{"formula": "C-type InP3O9", "xc": "r2SCAN shifted to the HSE06 gap", "long-wavelength refractive index": 1.58, "electronic dielectric constant": 2.50, "RI at 589 nm": 1.59, "birefringence Δn at long wavelengths": 0.012, "birefringence at 589 nm": 0.013, "constringence": 78}
{"formula": "monoclinic K5Y2Si4O13F", "sg": "P2_1/m", "xc": "r2SCAN shifted to the HSE06 gap", "long-wavelength refractive index": 1.61, "electronic dielectric constant": 2.58, "RI at 589 nm": 1.62, "birefringence Δn at long wavelengths": 0.020, "birefringence at 589 nm": 0.021, "constringence": 65}
{"formula": "M-DyTaO4", "expt.": "DyTaO4 (M'-type fergusonite, P2/a, P2/c): electronic permittivity = 4.66 (ceramic, 300 K, infrared reflectivity fit)", "xc": "r2SCAN shifted to the HSE06 gap", "long-wavelength refractive index": 2.04, "electronic dielectric constant": 4.17, "RI at 589 nm": 2.08, "birefringence Δn at long wavelengths": 0.090, "birefringence at 589 nm": 0.098, "constringence": 44}
{"formula": "monoclinic Na2MgPuTe4", "sg": "P2/m", "xc": "r2SCAN+rVV10 shifted to the HSE06 gap", "long-wavelength refractive index": 3.59, "electronic dielectric constant": 12.9, "RI at 589 nm": 2.72, "birefringence Δn at long wavelengths": 0.945, "birefringence at 589 nm": 0.885, "direct absorption onset at α = 1 μm⁻¹ [eV]": 0.45}
{"formula": "Pt(SO4)2", "sg": "C2/m", "xc": "r2SCAN+rVV10 shifted to the HSE06 gap", "long-wavelength refractive index": 1.93, "electronic dielectric constant": 3.74, "RI at 589 nm": 2.00, "birefringence Δn at long wavelengths": 0.399, "birefringence at 589 nm": 0.455, "constringence": 19}
{"formula": "Sb2O5", "sg": "Cmmm", "expt.": "Sb2O5 (phase not stated): refractive index = 2 (mean index)", "xc": "r2SCAN shifted to the HSE06 gap", "long-wavelength refractive index": 1.90, "electronic dielectric constant": 3.60, "RI at 589 nm": 2.03, "birefringence Δn at long wavelengths": 0.033, "birefringence at 589 nm": 0.073, "direct absorption onset at α = 1 μm⁻¹ [eV]": 2.16}
{"formula": "orthorhombic Ti3O3N2", "sg": "Cmcm", "xc": "r2SCAN shifted to the HSE06 gap", "long-wavelength refractive index": 2.62, "electronic dielectric constant": 6.87, "RI at 589 nm": 2.81, "birefringence Δn at long wavelengths": 0.291, "birefringence at 589 nm": 0.409, "constringence": 10}
{"formula": "blue vitriol (CuSO4·5H2O)", "expt.": "refractive index = 1.54 (chalcanthite, at 589 nm), size of the birefringence = 0.029 (chalcanthite, single crystal, at 589 nm)", "xc": "r2SCAN+rVV10 shifted to the HSE06 gap", "long-wavelength refractive index": 1.52, "electronic dielectric constant": 2.30, "RI at 589 nm": 1.52, "birefringence Δn at long wavelengths": 0.021, "birefringence at 589 nm": 0.022, "constringence": 87}
{"formula": "EuH2", "sg": "Pnma", "xc": "r2SCAN shifted to the HSE06 gap", "long-wavelength refractive index": 2.54, "electronic dielectric constant": 6.44, "RI at 589 nm": 3.55, "birefringence Δn at long wavelengths": 0.109, "birefringence at 589 nm": 0.685, "direct absorption onset at α = 1 μm⁻¹ [eV]": 1.84}
{"formula": "triclinic C14H6Ag2N2O10U", "sg": "P-1", "xc": "r2SCAN+rVV10 shifted to the HSE06 gap", "long-wavelength refractive index": 1.85, "electronic dielectric constant": 3.41, "RI at 589 nm": 1.89, "birefringence Δn at long wavelengths": 0.294, "birefringence at 589 nm": 0.333, "constringence": 26}
{"formula": "Sr2CrZrO6", "sg": "I4/m", "xc": "r2SCAN+U shifted to the HSE06 gap", "long-wavelength refractive index": 2.17, "electronic dielectric constant": 4.70, "RI at 589 nm": 2.27, "birefringence Δn at long wavelengths": 0.142, "birefringence at 589 nm": 0.221, "direct absorption onset at α = 1 μm⁻¹ [eV]": 2.77}
{"formula": "monoclinic NaLiScCl5", "sg": "C2/c", "xc": "r2SCAN+rVV10 shifted to the HSE06 gap", "long-wavelength refractive index": 1.72, "electronic dielectric constant": 2.95, "RI at 589 nm": 1.75, "birefringence Δn at long wavelengths": 0.018, "birefringence at 589 nm": 0.019, "constringence": 33}
{"formula": "La2Br5", "sg": "P21/m", "xc": "r2SCAN+rVV10 shifted to the HSE06 gap", "long-wavelength refractive index": 2.30, "electronic dielectric constant": 5.28, "RI at 589 nm": 1.98, "birefringence Δn at long wavelengths": 0.298, "birefringence at 589 nm": 0.114, "direct absorption onset at α = 1 μm⁻¹ [eV]": 1.18}
{"formula": "Ba2OClF", "sg": "P3m1", "xc": "r2SCAN+rVV10 shifted to the HSE06 gap", "long-wavelength refractive index": 1.73, "electronic dielectric constant": 3.00, "RI at 589 nm": 1.76, "birefringence Δn at long wavelengths": 0.024, "birefringence at 589 nm": 0.025, "constringence": 40}
{"formula": "trigonal KNpF6", "sg": "P-31c", "xc": "r2SCAN shifted to the HSE06 gap", "long-wavelength refractive index": 1.45, "electronic dielectric constant": 2.11, "RI at 589 nm": 1.47, "birefringence Δn at long wavelengths": 0.016, "birefringence at 589 nm": 0.016, "constringence": 55}
{"formula": "α-Co2P2O7", "xc": "r2SCAN+U shifted to the HSE06 gap", "long-wavelength refractive index": 1.71, "electronic dielectric constant": 2.94, "RI at 589 nm": 1.73, "birefringence Δn at long wavelengths": 0.049, "birefringence at 589 nm": 0.053, "constringence": 58}
{"formula": "monoclinic SrMg3GeN4", "sg": "Cm", "xc": "r2SCAN shifted to the HSE06 gap", "long-wavelength refractive index": 2.21, "electronic dielectric constant": 4.88, "RI at 589 nm": 2.32, "birefringence Δn at long wavelengths": 0.024, "birefringence at 589 nm": 0.041, "direct absorption onset at α = 1 μm⁻¹ [eV]": 2.74}
{"formula": "trigonal TlPdRhF6", "sg": "P312", "xc": "r2SCAN shifted to the HSE06 gap", "long-wavelength refractive index": 1.72, "electronic dielectric constant": 2.96, "RI at 589 nm": 1.77, "birefringence Δn at long wavelengths": 0.048, "birefringence at 589 nm": 0.061, "constringence": 15}
{"formula": "monoclinic TiV2Se4", "sg": "C2/m", "xc": "r2SCAN shifted to the HSE06 gap", "long-wavelength refractive index": 4.67, "electronic dielectric constant": 21.8, "RI at 589 nm": 2.80, "birefringence Δn at long wavelengths": 1.043, "birefringence at 589 nm": 0.995, "direct absorption onset at α = 1 μm⁻¹ [eV]": 0.69}
{"formula": "monoclinic Li2TcO3", "sg": "C2/c", "xc": "r2SCAN shifted to the HSE06 gap", "long-wavelength refractive index": 2.34, "electronic dielectric constant": 5.50, "RI at 589 nm": 2.48, "birefringence Δn at long wavelengths": 0.523, "birefringence at 589 nm": 0.681, "constringence": 12}
{"formula": "monoclinic Cs2TlMo3F12", "sg": "C2/m", "xc": "r2SCAN+U shifted to the HSE06 gap", "long-wavelength refractive index": 1.61, "electronic dielectric constant": 2.60, "RI at 589 nm": 1.64, "birefringence Δn at long wavelengths": 0.034, "birefringence at 589 nm": 0.036, "constringence": 37}
{"formula": "Rb3Hg2Cl2F5", "sg": "I4/mmm", "xc": "r2SCAN shifted to the HSE06 gap", "long-wavelength refractive index": 1.65, "electronic dielectric constant": 2.74, "RI at 589 nm": 1.68, "birefringence Δn at long wavelengths": 0.072, "birefringence at 589 nm": 0.079, "constringence": 31}
{"formula": "rhombohedral TlErIn2Br6", "sg": "R3", "xc": "r2SCAN+rVV10 shifted to the HSE06 gap", "long-wavelength refractive index": 2.10, "electronic dielectric constant": 4.42, "RI at 589 nm": 2.21, "birefringence Δn at long wavelengths": 0.047, "birefringence at 589 nm": 0.046, "constringence": 14}
{"formula": "orthorhombic Li2SiAs2", "sg": "Ibam", "xc": "r2SCAN shifted to the HSE06 gap", "long-wavelength refractive index": 2.89, "electronic dielectric constant": 8.37, "RI at 589 nm": 3.44, "birefringence Δn at long wavelengths": 0.624, "birefringence at 589 nm": 0.967, "direct absorption onset at α = 1 μm⁻¹ [eV]": 2.04}